{"formula": "Cu3O4", "sg": "P21/c, monoclinic", "xc": "DFT (r2SCAN)", "energy above the convex hull [meV atom⁻¹]": 0.0, "crystal binding energy relative to isolated atoms [eV per atom]": 3.96, "DOS at the Fermi level [per eV per atom]": 0.35, "bare electronic specific heat coefficient γ [mJ/(mol K²)]": 5.74, "density ρ [g/cm^3]": 5.96}
{"formula": "CoZr2", "sg": "Cmcm, orthorhombic", "xc": "DFT (r2SCAN)", "energy above the convex hull [meV atom⁻¹]": 66, "crystal binding energy relative to isolated atoms [eV per atom]": 5.51, "DOS at the Fermi level [per eV per atom]": 0.83, "bare electronic specific heat coefficient γ [mJ/(mol K²)]": 5.88, "density ρ [g/cm^3]": 7.08, "experiment": "CoZr2 (I4/mcm): Sommerfeld coefficient 27.99 mJ/(mol K²) (at a low temperature, by calorimetry)"}